- CaGe2Li (Pnma): DFT (r2SCAN) volume per atom 21 Å3/atom; vs experiment: volume 21.35 Å³/atom (diffraction)
- CaCu3Mg2 (P4/mmm): DFT (r2SCAN) volume per atom 17 Å3/atom
- BaCuMgF7 (P21/c): DFT (r2SCAN) volume per atom 13 Å3/atom
- Cs3Cu4O32RbS8 (P-1): r2SCAN+U volume per atom 15 Å3/atom
- CuAu-ordered AlCuS2: DFT (r2SCAN) volume per atom 18 Å3/atom; vs experiment: AlCuS2 (I-42d): volume 18.57 Å³/atom (diffraction)
- Ru3Ir7 (C2/m): DFT (r2SCAN) volume per atom 14 Å3/atom
- Cd15MgO16 (Im-3m): hybrid DFT (HSE06) volume per atom 13 Å3/atom
- Co2Ga2IrMn2Pd (P-4m2), (001) in-plane biaxial strain of -1.2%: DFT (PBEsol) volume per atom 13 Å3/atom
- Hg2SeS (P-4m2), 1 + 1 superlattice: DFT-LDA volume per atom 26 Å3/atom
- Hf3Pd2Zn3 (P-62m): DFT (r2SCAN) volume per atom 18 Å3/atom
- AlCuZr (P-6m2): SCAN volume per atom 17 Å3/atom
- N16ScZr11 (Cm): DFT (r2SCAN) volume per atom 14 Å3/atom
- Br6CuTl3 (P21/c): r2SCAN+rVV10 volume per atom 29 Å3/atom
- Pt3Ta2 (Fmmm): r2SCAN+SOC volume per atom 16 Å3/atom
- GaS0.5Se0.5 (P63/mmc), disordered solid solution: r2SCAN+rVV10 volume per atom 23 Å3/atom
- Ag6Ni (R-3m): DFT (PBEsol) volume per atom 16 Å3/atom
- C3Fe17Y2 (R-3m): DFT (r2SCAN) volume per atom 12 Å3/atom
- AgIrRu2 (Pmmm): PET-OMAD-S (machine-learned potential) volume per atom 14 Å3/atom
- Ba3GeO (Pnma): DFT (PBEsol) volume per atom 30 Å3/atom
- Cu5Nb (Cmmm): hybrid DFT (HSE06) volume per atom 13 Å3/atom
- HgZnS2 (Pna21): Stillinger-Weber (force field) volume per atom 22 Å3/atom
- Br5Cs2LiSr (Cmc21): r2SCAN+rVV10 volume per atom 37 Å3/atom
- CdZn2SSe2 (I-4m2): mBEEF volume per atom 24 Å3/atom
- CsO8S2Tl (P-3): DFT (r2SCAN) volume per atom 16 Å3/atom
- BRu (Immm): PET-OMAD-S (machine-learned potential) volume per atom 10 Å3/atom
- Ba3Pd2Zn4 (C2/m): DFT (r2SCAN) volume per atom 27 Å3/atom
- HfSn2TiS8 (C2/m), +3.6% biaxial strain in the (001) plane: optPBE-vdW volume per atom 24 Å3/atom
- B7Br3Cl3CoMnMo4N7NiS7Se (P3): r2SCAN+rVV10 volume per atom 16 Å3/atom
- BaTaV2O8 (P1): r2SCAN+U volume per atom 16 Å3/atom
- CoO7Rb2V2 (P-421m): r2SCAN+U volume per atom 18 Å3/atom
- BeF30Mg4Si5 (P-1): DFT (r2SCAN) volume per atom 11 Å3/atom
- B4BiO12Sc3 (C2/c): DFT (r2SCAN) volume per atom 11 Å3/atom